Crystal	Space group	Case	Method	Remark	Result	experimental value
Rb2CaPaSe4	P2/m	-	r2SCAN+rVV10	-	mean Bader basin volume V$_{Bader}$ of Rb 28.6 Å³; mean Bader basin volume V$_{Bader}$ of Ca 14.2 Å³; mean Bader basin volume V$_{Bader}$ of Pa 21.8 Å³; mean Bader basin volume V$_{Bader}$ of Se 39.6 Å³	-
bromellite (beryllium oxide)	-	substitutional Mg impurity at the Be site	r2SCAN with HSE06 band edges	further charges may be stable	transition level (0/2-) above E$_v$ 9.38 eV; transition level (0/2-) below E$_c$ 0.19 eV	-
NiIrGe	Pnma	-	r2SCAN	-	principal component of the electric field gradient at the nickel site 2.50 ×10²¹ V/m²; nickel electric field gradient (EFG) asymmetry parameter 0.44; absolute value of the nuclear quadrupole coupling constant of nickel 9.80 MHz; maximum nickel nuclear quadrupole resonance (NQR) frequency 5.06 MHz; principal component of the electric field gradient at the germanium site 8.91 ×10²¹ V/m²; germanium electric field gradient (EFG) asymmetry parameter 0.09	-
Sr$_6$Sc$_2$Al$_4$O$_{15}$ (strontium scandium aluminum oxide)	C2	-	r2SCAN	-	elastic shear modulus 68.6 GPa; Young's modulus E 172 GPa; Poisson ratio (ν) 0.25; density 4.37 g/cm3; bulk modulus under hydrostatic loading 116 GPa; universal anisotropic index 0.15	-
TlPbVCl$_6$ (thallium lead vanadium chloride)	P312	-	r2SCAN+U+rVV10	-	asymptotic Curie temperature 7.3 K	-
CaAuGa$_6$ intermetallic	P4/mmm	-	r2SCAN	-	lattice constant a 4.408 Å; lattice parameter c 8.035 Å; density 6.971 g/cm3; average nearest-neighbor distance ⟨d$_{NN}$⟩ 2.651 Å; smallest first-neighbour distance of calcium 3.345 Å; longest Ca bond length in the first coordination shell 3.395 Å	-
Hf$_2$MnIr intermetallic	P4/mmm	-	r2SCAN	-	g(E$_F$) 0.28 per eV per atom	-
cubic InP(110) covered by cubic GaSb(110)	-	-	r2SCAN+rVV10 with dielectric-dependent hybrid r2SCAN band edges	-	valence-band offset (GaSb minus InP) 1.11 eV	-
Ti5NbAl2C4	P3m1	neutral Al-on-Ti antisite (site 3 of 5), 48-atom cell	vdW-DF2	-	density of states within about 0.4 eV of the Fermi energy 0.330 states/eV per atom	-
ordered Ge$_{0.25}$Si$_{0.75}$O$_2$	P3$_2$21	O self-interstitial	r2SCAN with HSE06 band edges	-	unpaired-electron count n$_{unp}$ at a net charge of +1 1; unpaired-electron count n$_{unp}$ at a net charge of 0 0.00; unpaired-electron count n$_{unp}$ at a net charge of -1 1; unpaired-electron count n$_{unp}$ at a net charge of -2 0.00	-
RaAcAgS3	C2/m	-	r2SCAN+rVV10	-	electron effective mass m$_n$* (density of states) 0.27 m0; CB effective density of states at 300 K 3.6e+18 cm^-3; energy distance from the lowest conduction band to the next 0.48 eV; hole effective mass 1.1 m0; hole density-of-states effective mass 2.0 m0; effective density of states in the valence band at 300 K 7.2e+19 cm^-3	-
MnP-type nickel monosilicide	Pnma	+3% (001) biaxial strain	HSE06	-	volume per atom 12.2 Å³/atom	unstrained NiSi (Pnma): volume 12.09 Å³/atom (diffraction)
La$_2$Mg$_3$Co$_2$ intermetallic	C2/m	-	r2SCAN	-	net magnetization 0.00 μB/atom	-
ScMg$_2$Sn intermetallic	P4/mmm	-	r2SCAN	-	volume per atom 21.7 Å³/atom	-
CrWO$_4$ (chromium tungsten oxide)	Cmmm	300 K	r2SCAN+U	-	median mean free path of heat-carrying phonons 71 nm; thermal-conductivity-weighted median phonon group velocity 3.7 km s⁻¹; median lifetime of heat-carrying phonons 18 ps	-
NiCoCr$_4$S$_8$ (nickel cobalt chromium sulfide)	F-43m	-	HSE06	-	calculated VBM–CBM gap 1.37 eV	-
CsInTe$_2$ (cesium indium telluride)	C2/c	-	r2SCAN+rVV10 shifted to the HSE06 gap	-	RI (long-wavelength limit) 2.39; electronic dielectric constant 5.69; refractive index at a wavelength of 589 nm 2.65; Δn (long-wavelength limit) 0.048; birefringence (λ = 589 nm) 0.140; threshold energy for direct absorption of 1 per micrometer 2.40 eV	-
Na$_2$CaPuO$_4$ (sodium calcium plutonium oxide)	P2/m	-	r2SCAN shifted to the HSE06 gap	-	threshold energy for direct absorption of 1 per micrometer 3.54 eV; calculated absorption onset energy minus bandgap 0.08 eV; threshold energy for direct absorption of 10 per micrometer 5.45 eV; linear absorption coefficient (direct transitions, 589 nm) 0.00 per μm; ideal solar cell efficiency for a 0.5 μm thick absorber with direct absorption only 1.0 %	-
ordered Mg$_{0.4}$Hg$_{0.2}$Zn$_{0.4}$Se	I-4m2	-	r2SCAN+rVV10	-	net magnetization 0.00 μB/atom	-
Ge2SiF8	C2/m	-	r2SCAN	-	r2SCAN band gap before spin-orbit correction 5.37 eV	-
LaAgBiO (lanthanum silver bismuth oxide)	P4/nmm	-	r2SCAN	-	La 5d partial density of states at the Fermi level per eV per La atom 0.086; La 4f partial density of states at the Fermi level per eV per La atom 0.028; Ag 4d partial density of states at the Fermi level per eV per Ag atom 0.062; Bi 6s partial density of states at the Fermi level per eV per Bi atom 0.016; Bi 6p partial density of states at the Fermi level per eV per Bi atom 0.69; O 2p partial density of states at the Fermi level per eV per O atom 0.016	-
Sr$_6$TiO$_8$ (strontium titanium oxide)	Fm-3m	300 K	r2SCAN	-	3rd-order/2nd-order force ratio in percent for thermal displacements with classical statistics 15; percentage of the inverse lifetime of heat-carrying phonons due to four-phonon collisions 7; percentage contribution of tunneling to thermal conductivity 10	-
TiOsGe (titanium osmium germanide)	Ima2	(110) facet	r2SCAN	-	E$_{surf}$ 2.05 J/m^2	-
La$_2$TiPt$_4$Si$_3$ (lanthanum titanium platinum silicide)	P-4m2	-	r2SCAN	-	g(E$_F$) 0.53 per eV per atom	-
chalcopyrite lithium indium telluride	I-42d	-	r2SCAN+rVV10	-	in-plane (ab) electron effective mass 0.26 m0; m$_e$*[001] 0.32 m0	-
Cu2HgSnTe2S2	C2	-	r2SCAN + SOC	The undoped crystal's own electrons and holes change the coefficient by 10 μV/K or more up to 10¹⁹ per cm³ at 300 K, up to 10²⁰ at 600 K and up to 10²⁰ at 900 K, and the second set's often at heavier doping and lower temperature too. Those values, of which some even have their sign reversed, hang on the gap, and on giving electrons and holes the same relaxation time. r2SCAN usually makes a gap too narrow. HSE06 gives these bands a gap of 0.51 eV	undoped Seebeck coefficient along the third-best conducting direction at 300 K -122 μV/K; undoped Seebeck coefficient along the third-best conducting direction at 600 K -134 μV/K; undoped Seebeck coefficient along the third-best conducting direction at 900 K -63 μV/K	-
Ca$_2$Pd$_2$Ge (calcium palladium germanide)	Fdd2	holes	HSE06 + SOC	-	Seebeck coefficient (1e+18 cm⁻³ doping, 600 K) -14 μV/K; Seebeck coefficient (1e+19 cm⁻³ doping, 600 K) -13 μV/K; Seebeck coefficient (1e+20 cm⁻³ doping, 600 K) -2 μV/K; Seebeck coefficient (1e+21 cm⁻³ doping, 600 K) 47 μV/K	-
Mn$_2$HfWO$_8$ (manganese hafnium tungsten oxide)	Cmmm	-	r2SCAN+U	-	single-crystal elastic constant C44 63.6 GPa; single-crystal elastic constant C55 83.0 GPa; single-crystal elastic constant C66 27.4 GPa	-
CuMnFeO4	P4122	-	r2SCAN+U	-	net magnetization 0.29 μB/atom	-
Ge$_2$ON$_2$	Imm2	-	HSE06	-	calculated VBM–CBM gap 4.25 eV	-
ZnIn$_2$TeSe$_3$	P1	electrons	r2SCAN + SOC	-	(PF/τ)_max (300 K) 1.5 ×10¹⁰ W/(m K² s); (PF/τ)_max (600 K) 6.2 ×10¹⁰ W/(m K² s); (PF/τ)_max (900 K) 14 ×10¹⁰ W/(m K² s)	-
hexagonal Co(0001) on a hexagonal BN(0001) substrate	-	-	r2SCAN+rVV10	-	minimum atom–atom distance between film and substrate 2.15 Å; interface dipole (ID) 1.53 eV	-